Simulation summary

crystal & symmetry & case & measured & method & remark & result \\
\hline
IrRhPt10 & I4/mmm & +3% biaxial strain in the (001) plane & - & GGA-PBEsol & - & min. optical phonon freq. at Γ (imag. as negative) 59.47 1/cm \\
1L-WSi$_2$N$_4$/1L-SiH & - & - & - & r²SCAN+rVV10 with HSE06 band edges & - & conduction band discontinuity ΔE$_c$ (positive if higher in WSi$_2$N$_4$) -0.295 eV \\
SnRh$_5$Y$_2$Si$_2$ & P4/mbm & - & - & r²SCAN & - & imaginary part of the dielectric constant due to interband transitions at 3 eV 11; imaginary part of the dielectric constant due to interband transitions at 5 eV 11 \\
K2LuInO4 & P2/m & - & - & r²SCAN & without LO-TO splitting & ω$_{max}$(Γ) 520 1/cm \\
GaMnInF$_6$ & P312 & -3% (0001) biaxial strain & - & r²SCAN & without LO-TO splitting & ω$_{max}$(Γ) 514 1/cm \\
BiCa$_4$PO & I4mm & (110) slab, terminated by half a plane of Ca, with Ca$_2$BiPO beneath, from the bulk band edges & - & HSE06 & - & CBM depth below vacuum 1.00 eV \\
Sc4PtCu2Ag & R-3m & - & - & r²SCAN & - & DOS at the Fermi level 0.63 per eV per atom \\
Al$_4$ZnAg$_3$ & Immm & - & - & r²SCAN & - & occupation n_4d per Ag atom 9.7; normalized first moment of the occupied Ag 4d projected density of states about E$_F$ -6.04 eV; occupation n_3d per Zn atom 10; normalized first moment of the occupied Zn 3d projected density of states about E$_F$ -7.89 eV; occupation n_3p per Al atom 2.4; normalized first moment of the occupied Al 3p projected density of states about E$_F$ -3.89 eV \\
rock-salt cadmium oxide & - & - & linear thermal expansion coefficient = 14 10⁻⁶/K (NaCl type, 300 to 770 K, dilatometer) & r²SCAN & - & average linear thermal expansion coefficient at 300 K 12.3 ppm/°C; linear thermal expansivity α averaged over the range 300–1000 K 13.4 ppm/°C; direction-averaged linear thermal expansivity at 300 K from a full quasi-harmonic calculation 13.2 ppm/°C; thermodynamic Gruneisen parameter (300 K) 1.90; thermal pressure coefficient γ$_V$ at 300 K 5.3 MPa/K; zero-point volume expansion 0.70 % of volume \\
Pd$_8$MgLa$_3$ & R3m & - & - & r²SCAN & - & width of the photon-energy range with hyperbolic dispersion 0.00 eV; absorptive part ε$_2$ of the interband dielectric function averaged from 800 to 2500 nm 41 \\
chalcopyrite copper gallium diselenide & - & - & volume = 21.76 Å³/atom (293 K, diffraction) & r²SCAN+D3(BJ) & - & volume 21.6 Å³/atom \\
HoCu2Si2 & I4/mmm & - & - & r²SCAN & - & occupation n_5d per Ho atom 2.4; normalized first moment of the occupied Ho 5d projected density of states about E$_F$ -3.10 eV; occupation n_3d per Cu atom 9.7; normalized first moment of the occupied Cu 3d projected density of states about E$_F$ -3.95 eV; occupation n_3p per Si atom 3.2; normalized first moment of the occupied Si 3p projected density of states about E$_F$ -3.77 eV \\